First-principles data

- orthorhombic LaYbO3 in Pnma, orthorhombic, at 300 K: r²SCAN frequency below which phonons contribute 50% of κ_L in 100 nm grains 58 cm⁻¹, frequency below which phonons contribute 90% of κ_L in 100 nm grains 245 cm⁻¹
- La2ScPd4Sb3 in P-4m2, tetragonal: r²SCAN enthalpy of formation -1.03 eV per atom
- Cu2ZnSiS4 in Pmn21: revTPSS mean atomic volume 18.0 Å^3/atom; vs experiment: volume = 18.26 Å³/atom (296 K, diffraction)
- Ba2In3Sn in Cm, monoclinic: r²SCAN mean imaginary part of the interband dielectric function from 800 to 2500 nm 25
- NaLiAg2HfS4 in P-42m, tetragonal, -1% biaxial strain in the (001) plane: GGA-PBEsol total energy per atom referenced to zero strain 1.227 meV atom⁻¹, mean in-plane normal stress in the tension-positive convention -0.830 GPa
- 1:2 ordered perovskite Ba3MgTa2O9: r²SCAN averaged Ba self-IFC 116 N/m, averaged Mg self-IFC 140 N/m, averaged Ta self-IFC 509 N/m, averaged O self-IFC 188 N/m
- GeP2Se6 in R3, rhombohedral, p-type transport: r2SCAN+SOC (remark: The undoped crystal's own electrons and holes change the coefficient by 10 μV/K or more up to 10¹⁸ per cm³ at 600 K and up to 10²⁰ at 900 K, and the second set's often at heavier doping and lower temperature too. Those values, of which some even have their sign reversed, hang on the gap, and on giving electrons and holes the same relaxation time. r2SCAN usually makes a gap too narrow. HSE06 gives these bands a gap of 1.01 eV) thermopower S with 1e+18 carriers/cm³ at 300 K 659 μV/K, thermopower S with 1e+19 carriers/cm³ at 300 K 462 μV/K, thermopower S with 1e+20 carriers/cm³ at 300 K 274 μV/K, thermopower S with 1e+21 carriers/cm³ at 300 K 129 μV/K
- Ti8NiCd3 in P4/mmm, tetragonal: r²SCAN mean atomic volume 17.3 Å^3/atom
- ordered MnFeHf0.5Zr0.5Si2 in C222, orthorhombic: PBEsol+DMFT largest persistent d-electron local moment in the paramagnet 2.527 μ_B, largest equal-time local magnetic moment of any d shell 2.918 μ_B
- ordered Cs2Rb0.5Na0.5As in P-6m2, hexagonal: r2SCAN+rVV10 electron effective mass m_n* (density of states) 0.19 mₑ, CB effective density of states at 300 K 2e+18 cm^-3, ΔE to next CB 1.55 eV, hole effective mass m_h* 3.6 mₑ, density of states effective mass of holes 5.0 mₑ, effective valence band density of states (300 K) 2.8e+20 cm^-3
- Sr2CoIrO6 in P-1, triclinic: r2SCAN+U Pugh ratio (K/G) 3.29, speed of sound (longitudinal) 5.40 km s⁻¹, transverse speed of sound 2.51 km s⁻¹, average speed of sound 2.83 km s⁻¹, T_Debye 365 K, minimum lattice thermal conductivity 1.1 W/m-K
- Ga2Al2As2O9 in Pbam: r²SCAN root-mean-square displacement of Ga along one axis at 0 K 0.036 Å, root-mean-square displacement of Al along one axis at 0 K 0.043 Å, root-mean-square displacement of As along one axis at 0 K 0.036 Å, root-mean-square displacement of O along one axis at 0 K 0.056 Å